Computed values

Q: What does HSE06 hybrid DFT give for TiRh3 (Pm-3m) (+1.5% uniaxial strain along [001])?
A: The lowest optical phonon at the zone centre (negative if imaginary) is 164.2 cm⁻¹.

Q: What does r2SCAN meta-GGA give for Mg8PtAg2 (C2/m)?
A: The elastic constant (C46) is 2.3 GPa.

Task: estimate the DFT (PBEsol) result for BaInAs (P3m1) (remark: doubtful).
Answer: mean electronic relative permittivity 17.61 and long-wavelength refractive index (mean over directions) 4.196

Q: What does r2SCAN meta-GGA give for α-boric oxide?
A: The largest Pockels coefficient is 1.10 pm/V, the largest n3r is 4.91 pm/V and the largest n3r over the permittivity along the field is 0.99 pm/V.

Task: estimate the r2SCAN+rVV10 result for Ni2GaTe3 (P-3m1).
Answer: interband ε2 (0.5 eV) 59, interband ε2 (0.75 eV) 43, interband ε2 (1 eV) 50, interband ε2 (1.25 eV) 47, interband ε2 (1.5 eV) 35 and interband ε2 (2 eV) 21

Task: estimate the PET-OMAD-S+D3(BJ) (machine-learned potential) result for Bi2S2Te (Cm).
Answer: volume 26.2 Å³ per atom

Task: estimate the HISS result for Ta2NbCN2 (Pm).
Answer: density of states within about 0.4 eV of the Fermi level 0.169 states/eV per atom

Q: What does r2SCAN meta-GGA give for Sr2PdGe (Amm2)?
A: The colour CIELAB (L*) is 73, the colour CIELAB (a*) is 5, the colour CIELAB (b*) is 4 and the colour CIELAB (C*) is 7.

Q: What does optB88-vdW give for Cu3PS4 (copper thiophosphate) (Pmn21)?
A: The volume is 17.7 Å³ per atom.
When Cu3PS4 (Pmn21) is measured, the volume is 17.52 Å³/atom (diffraction).

Q: What does r2SCAN meta-GGA give for Y2NiIrAl (Imm2)?
A: The absorption of a small sphere in water (400 to 700 nm) is 18 μm²/μm³ and the absorption of a small sphere in water (700 to 1350 nm) is 5.7 μm²/μm³.

Q: What does r2SCAN meta-GGA give for WV2O6 (P42/mnm) (+1.5% uniaxial strain along [100])?
A: The net magnetic moment is 0.44 μB per atom.

Q: What does HSE06 hybrid DFT give for HgCo(SeCN)4 (cobalt mercury selenocyanate) (I-4)?
A: The calculated least direct gap is 3.37 eV and the calculated band gap with spin-orbit coupling is 3.13 eV.

Q: What does r2SCAN meta-GGA give for ν-dysprosium borate (P-1) (at 300 K)?
A: The lattice thermal conductivity (a) is 3.5 W/(m K), the lattice thermal conductivity (b) is 3.3 W/(m K) and the lattice thermal conductivity (c) is 3.6 W/(m K).

Q: What does r2SCAN+rVV10 shifted to the HSE06 gap give for RbKRuCl6 (P312)?
A: The calculated onset above band gap is 0.63 eV, the onset of direct absorption at 10 per μm is 3.03 eV, the direct absorption at 589 nm is 0.16 per μm and the efficiency of an ideal solar cell 0.5 μm thick by direct absorption is 7.7 %.

Task: estimate the r2SCAN meta-GGA result for Nb 3d core electrons in NiNb3Se6 (P6322) (reference: niobium, in space group 229).
Answer: binding energy from the Fermi level 203.43 eV, binding energy shift 1.13 eV, initial state part of the shift 1.28 eV and screening part of the shift -0.15 eV

Task: estimate the r2SCAN with HSE06 band edges result for Cd on the Ga site (Cd_Ga) in wurtzite gallium(III) nitride (P63mc).
Answer: transition level above valence band (0/-1) 0.79 eV and transition level below conduction band (0/-1) 2.41 eV
When GaN (P63mc) is measured, the defect level above the valence band is 550 meV (for Cd, acceptor on Ga site, low concentration) and the defect level above the valence band is 0.5 eV (for Cd, acceptor, approximate, from broad PL band assuming conduction band to acceptor recombination, photoluminescence).

Q: What does r2SCAN meta-GGA give for CaCu2O4 (Pmna)?
A: The vibrational free energy (50 K) is 69 meV/atom, the vibrational free energy (100 K) is 68 meV/atom, the vibrational free energy (200 K) is 59 meV/atom, the vibrational free energy (298 K) is 44 meV/atom, the vibrational free energy (600 K) is -39 meV/atom and the vibrational free energy (1000 K) is -204 meV/atom.

Task: estimate the r2SCAN meta-GGA result for YCuGa6 (P4/mmm).
Answer: mean Bader basin volume (Y) 17.4 Å³, mean Bader basin volume (Cu) 14.5 Å³ and mean Bader basin volume (Ga) 18.5 Å³

Q: What does r2SCAN meta-GGA give for CaRhZnGe2 (I-4m2)?
A: The calculated band gap is 0.00 eV.

Q: What does r2SCAN + spin-orbit coupling give for Rb4TlLa3S8 (R-3m)?
A: The valence spin splitting is 0.00 meV, the valence spin splitting coefficient α is 0.00 eV Å, the conduction spin splitting is 0.00 meV and the conduction spin splitting coefficient α is 0.00 eV Å.

Q: What does r2SCAN+U+rVV10 give for Mn2PdO6 (P-31m)?
A: The mean on site force constant (Mn) is 430 N/m, the mean on site force constant (Pd) is 627 N/m and the mean on site force constant (O) is 247 N/m.

Task: estimate the r2SCAN+rVV10 with HSE06 band edges result for P4/nmm SmSF(001) on Pm-3m KMnF3(100) (remark: 4f levels left out).
Answer: valence offset (film less substrate) -0.268 eV and conduction offset (film less substrate) -3.31 eV

Task: estimate the HSE06 hybrid DFT result for Ag3FePd3O8 (C2/m).
Answer: sizes of the largest moments within atomic spheres (Fe) 4.01 μB, sizes of the largest moments within atomic spheres (Pd) 0.57 μB and sizes of the largest moments within atomic spheres (O) 0.20 μB

Q: What does r2SCAN meta-GGA give for scheelite gadolinium tantalate?
A: The largest spin moment within a sphere is 6.89 μB.